r2SCAN run on WPd12 (Im-3, no. 204), neutral V_{Pd} center, 26-atom host supercell finished: mean outward NN displacement Δr around the defect = -0.043 Å, largest atomic shift in the host crystal = 0.138 Å
r2SCAN+rVV10 run on Ta2PtSe7 (C2/m) finished: (ρλ)_max (worst transport axis) = 703 ×10⁻¹⁶ Ω m²
HSE06 run on YTa2Ni2 (I4/mmm) finished: lowest q = 0 optical phonon frequency ν_opt (minus sign if imaginary) = -95.66 cm⁻¹
r2SCAN run on Nb3CuAl3Si2 (P-62m) finished: unscreened Drude plasma frequency ħω_p = 3.13 eV, unscreened plasma energy (minimum over polarisation directions) = 2.81 eV, ħω of the lowest plasmon = 19.13 eV, solar-weighted absorptance of an optically thick sample = 46 %, luminous transmittance T_lum for a 10 nm thin film = 28 %, spectral extent of optical hyperbolicity = 0.00 eV
PBEsol run on Mg3ZnSe4 (R-3m, no. 166) finished: calculated E_g^dir = 1.230 eV
PBEsol+DMFT at 300 K with a fixed double counting, paramagnetic run on ScCoPdIn (P4/nmm, no. 129), double counting: fixed, bands: pbesol, kelvin: 300 finished: gap in the paramagnetic DMFT spectral function = 0.0 eV, DMFT mass enhancement = 2.24, linear specific-heat coefficient γ (DMFT, per f.u.) = 24.1 mJ/(mol K²), maximum persistent local moment μ_loc (one Cartesian component, paramagnetic DMFT) = 0.48 Bohr magnetons, largest unscreened (instantaneous) local moment along one axis within DMFT = 1.50 Bohr magnetons
r2SCAN run on TaGaSb (P4/nmm, no. 129) finished: net spin moment = 0.00 μB per atom
r2SCAN run on LiMgHf2B5 (P-3m1, no. 164) finished: enthalpy of formation = -0.76 eV atom⁻¹
r2SCAN+rVV10 run on Rb2IrBr2Cl4 (I4/mmm) finished: optical dielectric constant (real part, 633 nm) = 3.6, ε_2 at 633 nm = 0.42
LDA run on Ru3Si (Fm-3m) finished: electronic density of states near the Fermi level (within about 0.2 eV) = 1.617 states/eV per atom, average electron speed at the Fermi level = 2.146 10⁵ m/s, spin polarization near the Fermi level = 7.86 %, maximum local spin moment = 0.680 Bohr magnetons
HSE06 run on MgO, Ga_{Mg}-V_{O} associate finished: ε(+2/+3) − E_v = 2.11 eV, E_c − ε(+2/+3) = 4.43 eV, ε(+1/+2) − E_v = 2.70 eV, E_c − ε(+1/+2) = 3.84 eV, ε(0/+1) − E_v = 5.52 eV, E_c − ε(0/+1) = 1.02 eV
N12 run on In8Al2P8BiSb (Pm, no. 6) finished: calculated bandgap energy = 0.00 eV
revPBE run on LiCu3TiS4 (P-43m, no. 215) finished: V/N = 19.3 Å^3/atom
r2SCAN+rVV10 run on BaSr2S3 (P-3m1, no. 164), T = 600 K finished: lattice thermal conductivity along the a axis = 2.8 W m-1 K-1, phonon thermal conductivity along b = 2.8 W m-1 K-1, κ_L along c = 2.8 W m-1 K-1
HSE06 run on TlCu2ICl2 (P2_1/m, no. 11) finished: calculated smallest direct band-gap energy E_g,dir = 3.31 eV, calculated band gap with SOC = 3.13 eV, calculated direct band gap with SOC = 3.13 eV
r2SCAN run on ScSb (Pm-3m) finished: plasma frequency ω_p = 4.14 eV, v_F,rms = 4.70 ×10⁵ m/s, product of resistivity and mean free path = 15.2 ×10⁻¹⁶ Ω m²
r2SCAN+D3(BJ)-ATM run on InTaO4 (Cmmm, no. 65) finished: V/N = 12.3 Å^3/atom [experimental value: InTaO4 (P2/c): volume = 11.98 Å³/atom (diffraction)]
r2SCAN+rVV10 run on C11H15LaO10 (P-1, no. 2) finished: average partial charge on lanthanum by Bader partitioning = 2.34 e, average partial charge on hydrogen by Bader partitioning = 0.30 e, average partial charge on carbon by Bader partitioning = 0.54 e, average partial charge on oxygen by Bader partitioning = -1.28 e
r2SCAN+U+rVV10 run on CsVI3 (P6_3/mmc, no. 194) finished: site-averaged V spin moment (incl. induced contributions) = 3 Bohr magnetons
r2SCAN+rVV10 run on NbS2 (P-6m2) finished: niobium 4d density of states at the Fermi energy per eV per niobium atom = 1.11, sulfur 3p density of states at the Fermi energy per eV per sulfur atom = 0.13
HSE06 run on H_i at the MoSi2(110)/Si(111) interface, 1.95 x 10^14 cm^-2 (remark: the contact is strongly strained; an idealized interface; the same calculation in r2SCAN failed its lab check) finished: interstitial energy in the silicon interior with respect to the main interface site = 1.72 eV, E(interstitial at interface) − E(main interface site) = 0.00 eV, interstitial site energy in the bulk-like region of MoSi2, referenced to the main interfacial site = 1.31 eV
r2SCAN run on Ca2Nb2O7 (P21) finished: enthalpy of formation = -3.20 eV atom⁻¹ [experimental value: formation enthalpy = -3346 kJ/mol, or -3.153 eV/atom (298.15 K)]
r2SCAN run on SbP2O7 (P2_1, no. 4) finished: density = 3.48 g/cm3
r2SCAN run on GaAlBSb3 (Imm2) (remark: without LO-TO splitting) finished: top zone-centre optical mode = 507 cm⁻¹
r2SCAN+U run on Ba3Nb2VO9 (P-3m1, no. 164) finished: calculated smallest direct band-gap energy E_g,dir = 1.05 eV
PBEsol+DMFT at 600 K with a fixed double counting run on Li7VAl7Si8 (F-43m, no. 216), double counting: fixed, bands: pbesol, kelvin: 600 finished: magnetic-ion PDOS normalized to the total DOS at the poorer DMFT gap edge (0 when the gap is absent or determined by a wide band) = 0.00 %
r2SCAN run on CdC4N2H4Cl2 (C2/m, no. 12), (100)-oriented surface, d_slab = 5.8 Å finished: slab thickness between the outermost nuclei = 4.007 Å, shortest interatomic distance = 1.084 Å
r2SCAN run on Y2NiB10 (Pbam, no. 55) finished: V/N = 9.8 Å^3/atom
r2SCAN run on NbW2Mo8 (C2/m), (40-3) surface finished: surface energy per unit area = 3.08 J/m^2
r2SCAN run on Ca5Mg2Zn2Ga (P4/mbm, no. 127) finished: size of the Zn NMR quadrupolar coupling C_Q = 5.64 MHz, highest-frequency Zn NQR line = 1.53 MHz, V_zz(Ga) = 1.23 ×10²¹ V/m², asymmetry parameter of the electric field gradient at Ga = 0.00, size of the Ga NMR quadrupolar coupling C_Q = 5.10 MHz, highest-frequency Ga NQR line = 2.55 MHz
HSE06 run on LaSbS4 (Pc, no. 7) finished: V/N = 22.9 Å^3/atom
r2SCAN+rVV10 run on Hg2(S2)(SO4) (C2) finished: enthalpy of formation = -0.84 eV atom⁻¹